Simulation summary

At the r2SCAN+rVV10 level, the (11-1) surface of As4Se2S3 [C2/c] (ending in Se over As, from the bulk band edges) shows a surface electron affinity (EA) of 4.42 eV. At the DFT (r2SCAN) level, MgPtNiIn [F-43m] (at 2 GPa) shows an atomic volume of 15.4 Å³ per atom. According to PBEsol+DMFT, intermetallic Fe4CoPd2Ni [I4/mmm, no. 139] (biaxially strained by +1.2% in the (001) plane) has a max. long-lived d moment (PM state) of 2.436 μB and a largest equal-time local magnetic moment of any d shell of 2.705 μB. According to r2SCAN with HSE06 band edges, Co3Au in contact with a-Al2O3 (remark: a learned potential made the glass; doubtful) has a p-type barrier height of 3.72 eV. According to r2SCAN+rVV10, the cesium thallium calcium chloride Cs2TlCaCl5 [P4/mmm, no. 123] has a nearest-neighbour Ca–Cl distance of 2.61 Å, a nearest-neighbour Tl–Cl distance of 3.11 Å and a nearest-neighbour Cs–Cl distance of 3.34 Å. According to vdW-DF, Ba2O8Si3 [C2/m, no. 12] (at the lattice parameters of Sr2Si3O8) has a theoretical minimum direct band gap of 4.374 eV. According to r2SCAN+rVV10, the rubidium promethium samarium sulfide Rb3Pm2SmS6 [C2/m, no. 12] has a nearest-neighbour Sm–S distance of 2.82 Å, a nearest-neighbour Pm–S distance of 2.84 Å and a nearest-neighbour Rb–S distance of 3.32 Å. At the r2SCAN with HSE06 band edges level, V(H) in rubidium palladium hydride Rb3PdH5 [P4/mbm, no. 127] (Wyck. 2b, frac. coords. 0 0 0.5) (remark: further charges may be stable) shows a no-phonon line energy for hole trapping by the defect in charge state 0 of 2.56 eV, a relaxation energy E_rel (hole capture, initial charge 0) of 0.60 eV, an avg. phonon energy (h⁺ capture at q = 0) of 54 meV, a HR factor S, lower limit (h⁺ capture, charge state 0) of 11.1, a classical hole capture barrier (q = 0) of 1.60 eV and a vertical emission energy for radiative hole capture by the 0 state of 1.96 eV. At the hybrid DFT (HSE06) level, the cesium lithium yttrium chloride CsLiYCl5 [C2/c, no. 15] shows a theoretical energy gap of 6.20 eV. At the r2SCAN+U shifted to the HSE06 gap level, AgMnCrCl6 [P-31c] shows a static refractive index n(0) of 1.97, an electronic dielectric constant of 3.89, a real refractive index (589 nm) of 2.06, a static electronic birefringence of 0.011, an optical birefringence at 589 nm of 0.007 and an Abbe number of 12. At the DFT (r2SCAN) level, the silver ruthenium oxide Ag2Ru2O7 [C2/m, no. 12] shows an average electron effective mass of 5.60 mₑ. At the DFT (r2SCAN) level, AlO4P tridymite [P63mc, no. 186] shows an E_hull of 25 meV/atom, a cohesive energy (E_coh) of 5.89 eV per atom and a mass density of 1.93 g/cm³. Measurements on AlO4P (rhombohedral) find a density of 2.56 g/cm³ (298 K). At the DFT (r2SCAN) level, V(Zr)^× in zirconium titanium oxide Zr5Ti7O24 [Pc, no. 7] (2a site (0, 0.08, 0), Zr-rich conditions) shows a change in total magnetic moment of 0.0 μB. At the r2SCAN+D3(BJ) level, the strontium bismuth oxide SrBi2O4 [C2/m, no. 12] (under uniaxial strain of -1% in the [001] direction) shows an a-axis length of 19.30 Å, a unit-cell edge length b of 4.333 Å, a c of 5.976 Å, a mass density of 7.584 g/cm³, an average nearest-neighbour interatomic distance of 2.126 Å and a d_min(Bi–first shell) of 2.010 Å. As measured, SrBi2O4 (C2/m) has a = 19.301, b = 4.356, c = 6.105 Å (X-ray powder diffraction, on the paper's own axes). As measured, unstrained SrBi2O4 (C2/m) has a density of 7.392 g/cm³ (from XRD lattice parameters). At the r2SCAN+rVV10 level, glassy indium-germanium-antimony-selenium (6 at.% In, 23 at.% Ge, 22 at.% Sb and 49 at.% Se) (remark: a learned potential made the glass) shows a phonon heat capacity C_v(100 K) in the harmonic approximation of 0.207 J/(g K), a phonon heat capacity C_v(150 K) in the harmonic approximation of 0.241 J/(g K), a phonon heat capacity C_v(200 K) in the harmonic approximation of 0.256 J/(g K), a phonon heat capacity C_v(250 K) in the harmonic approximation of 0.264 J/(g K), a phonon heat capacity C_v(300 K) in the harmonic approximation of 0.269 J/(g K) and a phonon heat capacity C_v(400 K) in the harmonic approximation of 0.274 J/(g K). At the DFT (r2SCAN) level, TiH2S [R3m] shows a nearest-neighbour Ti–H distance of 1.89 Å, a H–H nearest-neighbor distance of 1.90 Å and a nearest-neighbour H–S distance of 2.36 Å. According to DFT (r2SCAN), the (B(Si) + O(N)) complex in sinoite (N2OSi2) has a relative energy of the most stable configuration found at 3.21 Å separation (q = 0, closest pair set to zero) of 1.24 eV, a relative energy of the most stable configuration found at 3.23 Å separation (q = 0, closest pair set to zero) of 1.23 eV, a relative energy of the most stable configuration found at 3.47 Å separation (q = 0, closest pair set to zero) of 1.26 eV, a relative energy of the most stable configuration found at 3.89 Å separation (q = 0, closest pair set to zero) of 1.39 eV and a relative energy of the most stable configuration found at 3.9 Å separation (q = 0, closest pair set to zero) of 1.34 eV. According to DFT (r2SCAN), the titanium platinum silicide TiPtSi [P-62m, no. 189] (remark: without LO-TO splitting) has a top zone-centre optical mode of 411 cm^-1. According to r2SCAN + SOC, p-type carriers in osmium silicide OsSi2 [C2/m, no. 12] (remark: The undoped crystal's own electrons and holes change the coefficient by 10 μV/K or more up to 10²⁰ per cm³ at 300 K, up to 10²⁰ at 600 K and up to 10²¹ at 900 K, and the second set's often at heavier doping and lower temperature too. Those values hang on the overlap, and on giving electrons and holes the same relaxation time. HSE06 gives these bands a gap of 0.24 eV) has a thermoelectric power (TEP) at 300 K with doping of 1e+18 per cubic centimetre of 42 μV K⁻¹, a thermoelectric power (TEP) at 300 K with doping of 1e+19 per cubic centimetre of 43 μV K⁻¹, a thermoelectric power (TEP) at 300 K with doping of 1e+20 per cubic centimetre of 53 μV K⁻¹ and a thermoelectric power (TEP) at 300 K with doping of 1e+21 per cubic centimetre of 40 μV K⁻¹. At the DFT (r2SCAN) level, Al3As4B3Sb2 [P3m1, no. 156] (biaxially strained by +0.75% in the (0001) plane) shows a perpendicular strain ε_⊥ along the (0001) normal of -0.269 %. At the DFT (r2SCAN) level, intermetallic Cu5Zn3 [P4/mmm, no. 123] shows an interband part of Im ε(ω) at a photon energy of 3 eV of 5.1 and an interband part of Im ε(ω) at a photon energy of 5 eV of 5.9. At the DFT (r2SCAN) level, intermetallic La4Ir2Cu [C2/m, no. 12] shows an incompressibility of 51 GPa. At the DFT (r2SCAN) level, intermetallic Ni2Zn [Pnma, no. 62] shows an occupation n_3d per Ni atom of 9.0, a Ni 3d-band center vs. E_F (occupied states) of -1.73 eV, an occupation n_3d per Zn atom of 10 and a Zn 3d-band center vs. E_F (occupied states) of -7.35 eV. According to r2SCAN with hybrid band edges, a film of a-Hf2Sc2O7 on GaN (remark: a learned potential made the glass; this method failed a lab check: barrier for electrons) has a CBO (Hf2Sc2O7 minus GaN) of 1.897 eV. At the HSE06 + SOC level, electrons in the conduction band of ordered Hf0.5Ti0.5O2 [I41md, no. 109] shows a maximum S²σ/τ at 300 K of 35 ×10¹⁰ W/(m K² s), a maximum S²σ/τ at 600 K of 51 ×10¹⁰ W/(m K² s) and a maximum S²σ/τ at 900 K of 54 ×10¹⁰ W/(m K² s). At the DFT (r2SCAN) level, Y6Rh2Sn [Immm] shows a 4d-projected local density of states at the Fermi level per eV per yttrium atom of 0.72, a 4d-projected local density of states at the Fermi level per eV per rhodium atom of 0.21, a 5s-projected local density of states at the Fermi level per eV per tin atom of 0.021 and a 5p-projected local density of states at the Fermi level per eV per tin atom of 0.13. At the DFT (r2SCAN) level, the potassium barium silver bromide KBa2AgBr6 [R3, no. 146] shows a lowest optical phonon frequency at Γ (imaginary shown as negative) of 38.22 cm^-1, an orientationally averaged electronic relative permittivity ε_r,∞ of 2.940, a directionally averaged long-wavelength refractive index of 1.715 and a birefringence Δn (n_e − n_o) of -0.015. At the r2SCAN+rVV10 level, the indium molybdenum selenide InMo3Se3 [P63/m, no. 176] shows an electric field gradient (EFG) V_zz at indium nuclei of 1.22 ×10²¹ V/m², an EFG asymmetry (In) of 0.00, a size of the In NMR quadrupolar coupling C_Q of 22.7 MHz, an In NQR frequency ν_NQR (highest line) of 3.78 MHz, an electric field gradient (EFG) V_zz at molybdenum nuclei of -6.61 ×10²¹ V/m² and an EFG asymmetry (Mo) of 0.73. According to r2SCAN+rVV10, the (0 0 1) surface plane of zirconium niobium boride ZrNbB2 [Amm2, no. 38] has a surface energy γ of 2.54 J/m^2. At the r2SCAN+U and HSE06 level, Ni3O16Te2Ti3 [Cm, no. 8] shows a strongest IR peak position of 315 cm^-1, an intensity of the strongest IR band of 3042 km/mol, a total integrated IR intensity of 24738 km/mol and a highest polar LO phonon frequency of 788 cm^-1. According to DFT (r2SCAN), BiNa2S4Sb [P2/m, no. 10] has an average electron effective mass of 0.29 mₑ. According to SevenNet-0+D3(BJ) (machine-learned potential), the hafnium platinum sulfide HfPtS4 [P-3m1, no. 164] (biaxially strained by +2% in the (0001) plane) has an atomic volume of 19.7 Å³ per atom.